DFT results

Crystal & Symmetry & Functional & Result & measured \\
\hline
B2 RuTi & #221 & AM05 & heat of formation -0.73 eV per atom & formation enthalpy -154 kJ/mol (calorimetry) \\
SnAuCu$_{3}$Sc & #160 & GGA-PBEsol & mean density of states in a window of roughly ±0.4 eV centred on E$_{F}$ 0.568 states/eV per atom; highest zone-center phonon frequency of the computed cell 288.3 1/cm & - \\
film of SiO$_{2}$(101) [P4$_{1}$2$_{1}$2] on hexagonal MoS$_{2}$(0001) & - & r2SCAN+rVV10 with HSE06 band edges & valence band lineup (SiO$_{2}$ measured from MoS$_{2}$) -3.77 eV; conduction band lineup (SiO$_{2}$ measured from MoS$_{2}$) 2.34 eV & - \\
TaVC2 & R-3m & r²SCAN & principal component of the electric field gradient at the tantalum site 3.19 ×10²¹ V/m²; tantalum electric field gradient (EFG) asymmetry parameter 0.25; size of the Ta NMR quadrupolar coupling C$_{Q}$ 244 MHz; highest pure quadrupole resonance frequency of tantalum 52.0 MHz; principal component of the electric field gradient at the vanadium site -0.73 ×10²¹ V/m²; vanadium electric field gradient (EFG) asymmetry parameter 0.71 & - \\